Formula	Symmetry	Case	Method	Result	lab value
Bi2InPd9	P4/mmm	-	r2SCAN	energy above hull 4 meV/atom; cohesive energy 3.99 eV/atom; states at Fermi level 0.31 per eV per atom; unenhanced Sommerfeld coefficient 8.9 mJ/(mol K²); density 12.29 g/cm³; formation energy with spin-orbit coupling -0.296 eV/atom	-
niobium carbide (NbC)	P63/mmc	-	PBEsol+DMFT	electronic heat capacity coefficient γ 2.318 mJ/(mol K²)	NbC (Fm-3m): Sommerfeld coefficient = 2.6 mJ/(mol K²) (low-temperature specific heat)
Nb6PdRh	Pm-3	-	PBEsol	mean linear thermal expansion coefficient at 300 K 6.219 10⁻⁶/K; mean Grüneisen parameter at 300 K 1.634; heat capacity at constant pressure at 300 K 196.72 J/(mol K); entropy at 298.15 K 274.16 J/(mol K)	-
rock-salt LaP	Fm-3m	-	r2SCAN+rVV10	isochoric heat capacity (50 K) 14.2 J/(mol K); isochoric heat capacity (100 K) 32.0 J/(mol K); isochoric heat capacity (200 K) 44.0 J/(mol K); isochoric heat capacity (298 K) 47.0 J/(mol K); isochoric heat capacity (600 K) 49.2 J/(mol K); isochoric heat capacity (1000 K) 49.6 J/(mol K)	heat capacity = 44.36 J/(mol K) (single crystal, 300 K, relaxation calorimetry)
Zn6Mg6Sr	Immm	-	r2SCAN	energy above hull 11 meV/atom; cohesive energy 1.75 eV/atom; states at Fermi level 0.31 per eV per atom; unenhanced Sommerfeld coefficient 9.5 mJ/(mol K²); density 4.18 g/cm³	-
AlPt2TiSr	I-4m2	-	PBEsol+DMFT	electronic heat capacity coefficient γ 15.495 mJ/(mol K²)	-
PtNi	R-3m	double counting: fixed, bands: pbesol, kelvin: 600	PBEsol+DMFT at 600 K with a fixed double counting, paramagnetic	paramagnet's gap by DMFT 0.0 eV; mass enhancement by DMFT 2.02; electronic heat capacity coefficient γ by DMFT, per formula unit 20.8 mJ/(mol K²); paramagnet's largest lasting local moment along one axis by DMFT 0.45 μB; largest instantaneous local moment along one axis by DMFT 1.06 μB	Pt0.5Ni0.5 (alloy, disordered fcc, Fm-3m): band gap = 0 eV (a metal, no gap), Sommerfeld coefficient = 12.81 mJ/(mol K²) (polycrystal, disordered, low-temperature specific heat)
Ni12Y2Si7	P-6	-	r2SCAN	energy above hull 13 meV/atom; cohesive energy 5.28 eV/atom; states at Fermi level 0.41 per eV per atom; unenhanced Sommerfeld coefficient 20.4 mJ/(mol K²); density 6.78 g/cm³	-
Co17Th2	R-3m	-	r2SCAN	energy above hull 0.0 meV/atom; cohesive energy 4.91 eV/atom; states at Fermi level 1.02 per eV per atom; unenhanced Sommerfeld coefficient 45.6 mJ/(mol K²); density 9.96 g/cm³; formation energy with spin-orbit coupling -0.064 eV/atom	-
EuRa2TeO6	Fm-3m	-	r2SCAN	energy above hull 0.0 meV/atom; cohesive energy 4.95 eV/atom; states at Fermi level 0.10 per eV per atom; unenhanced Sommerfeld coefficient 2.4 mJ/(mol K²); density 8.38 g/cm³; formation energy with spin-orbit coupling -2.495 eV/atom	-
ZnPdNiTi	I-4m2	-	r2SCAN	energy above hull 29 meV/atom; cohesive energy 4.22 eV/atom; states at Fermi level 0.27 per eV per atom; unenhanced Sommerfeld coefficient 2.56 mJ/(mol K²); density 8.61 g/cm³	-
orthorhombic perovskite lanthanum indate (LaInO3)	-	-	harmonic phonons in HSE06 (as a correction to r2SCAN's)	vibrational entropy at 298 K by HSE06 120.0 J/(mol K); harmonic heat capacity at 298 K by HSE06 104.0 J/(mol K); ratio of the lowest phonon gap's upper edge to its lower (1 if there is no gap) by HSE06 1.04; highest phonon at Γ without the LO shift by HSE06 618 cm⁻¹; most imaginary phonon (negative, or 0 if there is none) by HSE06 0 cm⁻¹; lowest optical phonon at Γ (negative if imaginary) by HSE06 74 cm⁻¹	-
MoInSr2O6	P21/c	-	r2SCAN+U	vibrational entropy (50 K) 16 J/(mol K); vibrational entropy (100 K) 62 J/(mol K); vibrational entropy (200 K) 156 J/(mol K); vibrational entropy (298 K) 230 J/(mol K); vibrational entropy (600 K) 386 J/(mol K); vibrational entropy (1000 K) 508 J/(mol K)	-
WPt12Cu3	P4/mmm	-	r2SCAN	energy above hull 29 meV/atom; cohesive energy 5.67 eV/atom; states at Fermi level 0.77 per eV per atom; unenhanced Sommerfeld coefficient 29.1 mJ/(mol K²); density 19.25 g/cm³; formation energy with spin-orbit coupling -0.162 eV/atom	-
Au2PdO4	P4/ncc	-	r2SCAN	energy above hull 0.0 meV/atom; cohesive energy 3.49 eV/atom; states at Fermi level 0.10 per eV per atom; unenhanced Sommerfeld coefficient 1.61 mJ/(mol K²); density 10.43 g/cm³; formation energy with spin-orbit coupling -0.326 eV/atom	-
AlInN2	I-42d	-	r2SCAN	isochoric heat capacity (50 K) 9.2 J/(mol K); isochoric heat capacity (100 K) 24.0 J/(mol K); isochoric heat capacity (200 K) 50.4 J/(mol K); isochoric heat capacity (298 K) 68.8 J/(mol K); isochoric heat capacity (600 K) 89.6 J/(mol K); isochoric heat capacity (1000 K) 96.0 J/(mol K)	-
Ni2SrP	R-3m	-	r2SCAN	energy above hull 134 meV/atom; cohesive energy 4.24 eV/atom; states at Fermi level 0.49 per eV per atom; unenhanced Sommerfeld coefficient 4.60 mJ/(mol K²); density 5.66 g/cm³	-
AgMg8Sc2	P4/mmm	-	r2SCAN	energy above hull 31 meV/atom; cohesive energy 2.28 eV/atom; states at Fermi level 0.53 per eV per atom; unenhanced Sommerfeld coefficient 13.6 mJ/(mol K²); density 2.61 g/cm³	-
nickel diphosphide (NiP2)	P21/c	-	PBEsol	lowest optical phonon at the zone centre (negative if imaginary) 149.6 cm⁻¹; mean linear thermal expansion coefficient at 300 K 7.312 10⁻⁶/K; mean Grüneisen parameter at 300 K 1.129; heat capacity at constant pressure at 300 K 63.60 J/(mol K); entropy at 298.15 K 65.04 J/(mol K)	NiP2 (C2/c): standard entropy = 73.3 J/(mol K) (298 K); NiP2 (cubic pyrite type, Pa-3): heat capacity = 66.96 J/(mol K) (ceramic, 303.64 K, calorimetry with 4He cooling)
CdAg2GeTe4	I-4	-	r2SCAN+rVV10	isochoric heat capacity (50 K) 104.0 J/(mol K); isochoric heat capacity (100 K) 159.2 J/(mol K); isochoric heat capacity (200 K) 187.2 J/(mol K); isochoric heat capacity (298 K) 193.6 J/(mol K); isochoric heat capacity (600 K) 198.4 J/(mol K); isochoric heat capacity (1000 K) 199.2 J/(mol K)	-
Co2AsTe2	P63/mmc	two-dimensional (2D) nanosheet, 4 layers	PBEsol+DMFT	electronic heat capacity coefficient γ 7.380 mJ/(mol K²)	-
Be3CoMo2	P63/mmc	-	r2SCAN, harmonic	vibrational entropy at 298 K by r2SCAN 106.2 J/(mol K); highest phonon at Γ without the LO shift by r2SCAN 646 cm⁻¹; most imaginary phonon (negative, or 0 if there is none) by r2SCAN 0 cm⁻¹; lowest optical phonon at Γ (negative if imaginary) by r2SCAN 153 cm⁻¹; mean phonon frequency by r2SCAN 355 cm⁻¹; zero-point energy by r2SCAN 66.1 meV per atom	-
h-magnesium oxide (MgO)	P63/mmc	-	r2SCAN, harmonic, at constant volume	harmonic heat capacity at 298 K by r2SCAN 36.0 J/(mol K)	MgO (Fm-3m): heat capacity = 37.15 J/(mol K) (single crystal, 298 K, macrocrystal)
Zr3HfO	Pm-3m	-	r2SCAN	lowest optical phonon at the zone centre (negative if imaginary) 136.2 cm⁻¹; mean linear thermal expansion coefficient at 300 K 6.718 10⁻⁶/K; mean Grüneisen parameter at 300 K 1.344; heat capacity at constant pressure at 300 K 116.15 J/(mol K); entropy at 298.15 K 159.40 J/(mol K)	-